DFT results

crystal; space group; system; experiment; functional; remark; result
Ag2TeF6; P42/mnm; -; -; r2SCAN; -; calculated density 4.92 g/cc
tetragonal La4 Sb3 Te1; I4/mmm; -; -; r2SCAN+rVV10; -; "CIELAB lightness L* 66; colour parameter a* -1; color parameter b* 0.00; metric chroma C*_ab 1"
monoclinic Ba3 Mn1 O9 Sb2; C2/c; -; ordered moment = 4.08 μB (for Mn, 2.3 K, powder neutron diffraction); HSE06; -; largest absolute integrated magnetization in any Mn atomic sphere 4.23 Bohr magnetons
ordered Hf0.5Zr0.5O2; P-1; Hf_i; -; HSE06; further charges may be stable; "zero-phonon line for hole capture in charge state +3 3.07 eV; reorganisation energy λ for hole capture by a centre of charge +3 0.81 eV; E_em (radiative h⁺ capture, initial charge +3) 2.25 eV; photoluminescence linewidth at 300 K for recombination of a valence-band hole with the defect in charge state +3 0.58 eV"
rutile VO2; P42/mnm; spins up-up-down-down; -; BEEF-vdW; -; "density of states within about 0.4 eV of the Fermi energy 0.713 states/eV per atom; highest spin moment of any atom 0.866 Bohr magnetons; total energy difference ΔE relative to the FM-initialised state 67.69 meV per V atom"
orthorhombic Bi1 Co1 Mn2 O6; Pbcm; -; -; r2SCAN+U+rVV10; -; "largest site-resolved magnetic moment 3.28 Bohr magnetons; J_s 0.00 T; min(E_non-FM) − E_FM -52 meV per magnetic atom"
AgCuCdGeSe4; I-4; -; -; r2SCAN+rVV10; -; "modulus of elasticity in shear 18.1 GPa; tensile modulus 49.5 GPa; Poisson's ratio (μ) 0.37; calculated density 5.75 g/cc; inverse volume compressibility 61.6 GPa; universal elastic anisotropy (A_U) 0.94"
orthorhombic Cu2 Hg1 Se4 Sn1; Pmn2_1; -; -; r2SCAN+SOC; The undoped crystal's own electrons and holes change the coefficient by 10 μV/K or more up to 10¹⁹ per cm³ at 300 K, up to 10²⁰ at 600 K and up to 10²⁰ at 900 K, and the second set's often at heavier doping and lower temperature too. Those values, of which some even have their sign reversed, hang on the gap, and on giving electrons and holes the same relaxation time. r2SCAN can close a real gap; "intrinsic σ/τ at 300 K 0.79 ×10¹⁸ per Ω m s; intrinsic σ/τ at 600 K 2.1 ×10¹⁸ per Ω m s; intrinsic σ/τ at 900 K 3.8 ×10¹⁸ per Ω m s"
tetragonal Ge1 Mn2 Si1 Y1; I4mm; -; -; r2SCAN; -; "log-log slope of magnetic moment versus volume 0.82; inverse volume compressibility 90.2 GPa"
orthorhombic Cd2 Mg1 S1 Se2; Cmc2_1; V_Se; -; r2SCAN+rVV10 with HSE06 band edges; -; "charge-state transition level (2+/0) referenced to the VBM 1.19 eV; charge-state transition level (2+/0) under the CBM 1.28 eV"
orthorhombic SiS2; -; -; -; DSH; -; computed energy band gap 4.7 eV
orthorhombic Se2 Y1; Immm; -; -; LDA; doubtful: it includes the strain energy of another functional's geometry; E_form -1.6 eV per atom
monoclinic Ca1 Hf1 O5 Si1; C2/c; n-type conduction; -; r2SCAN+SOC; -; "S (300 K, doping 1e+18 cm⁻³) -488 μV/K; S (300 K, doping 1e+19 cm⁻³) -293 μV/K; S (300 K, doping 1e+20 cm⁻³) -126 μV/K; S (300 K, doping 1e+21 cm⁻³) -44 μV/K"
rhombohedral ordered Sr0.5Ca0.5F2; R-3m; S_F, site 6c at 0 0 0.13; -; HSE06; further charges may be stable; "charge-state transition level (3+/2+) referenced to the VBM 2.27 eV; charge-state transition level (3+/2+) under the CBM 6.77 eV; charge-state transition level (2+/+) referenced to the VBM 2.68 eV; charge-state transition level (2+/+) under the CBM 6.36 eV; charge-state transition level (+/0) referenced to the VBM 4.00 eV; charge-state transition level (+/0) under the CBM 5.04 eV"
tetragonal Cu3 I2 In1 Te2; P-4m2; -; -; r2SCAN; -; E_form -0.3 eV per atom
monoclinic Cu1 Pt3 Ta1; C2/c; -; -; r2SCAN; -; "principal EFG component V_zz at the Ta site 11.0 ×10²¹ V/m²; absolute value of eQV_zz/h at the tantalum nucleus 842 MHz; frequency of the uppermost Ta NQR line 173 MHz; principal EFG component V_zz at the Cu site 2.91 ×10²¹ V/m²; asymmetry parameter of the electric field gradient at Cu 0.62"
monoclinic Ba1 F7 Fe1 Ni1; Cc; -; -; r2SCAN+U; -; "C44 44.3 GPa; C55 31.6 GPa; C66 27.2 GPa; C15 2.1 GPa; C25 -0.2 GPa; C35 3.7 GPa"
tetragonal Ca1 Mg1 Si1; P4/nmm; -; Ca1 Mg1 Si1 (Pnma): band gap = 0.26 eV (photoemission); r2SCAN+SOC; -; r2SCAN E_g w/ SOC 0.22 eV
plumboselite (Pb3O2(SeO3)); Cmc2_1; n-type conduction; -; HSE06+SOC; -; "S (600 K, doping 1e+18 cm⁻³) -600 μV/K; S (600 K, doping 1e+19 cm⁻³) -405 μV/K; S (600 K, doping 1e+20 cm⁻³) -236 μV/K; S (600 K, doping 1e+21 cm⁻³) -111 μV/K"
amorphous Zr81Ti19 oxide; -; -; -; r2SCAN+rVV10; a learned potential made the glass; "ε_∞ 4.95; ε_static 25.7"
Ba2NiPaO6; Fm-3m; -; -; r2SCAN+U; -; "absorption cross section per unit volume of a small sphere in water from 400 to 700 nm 1.9 μm²/μm³; absorption cross section per unit volume of a small sphere in water from 700 to 1350 nm 19 μm²/μm³"
Mg2Zn2Ga; Immm; -; -; r2SCAN; -; "plasma energy ħω_p 6.52 eV; r.m.s. Fermi speed 10.9 ×10⁵ m/s; interconnect figure of merit ρλ 13.5 ×10⁻¹⁶ Ω m²; plasma frequency along the direction where it is lowest 6.45 eV; maximum Drude plasma frequency 6.66 eV; ρ_0λ along the best axis 13.1 ×10⁻¹⁶ Ω m²"
F-43m BP(110) on R-3m RbPrSe2(10-14); -; -; -; r2SCAN+rVV10; -; "work of separation W_sep 0.68 J m-2; d_min (film–substrate) 2.20 angstrom; interface dipole potential step ΔV 1.89 eV"
monoclinic Ga2 In1 Sb3; Cc; Ni_Ga, site 4a at 0.0 0.42 -0.0; -; r2SCAN+rVV10 with HSE06 band edges; -; "charge-state transition level (0/−) referenced to the VBM 0.11 eV; charge-state transition level (0/−) under the CBM 0.53 eV"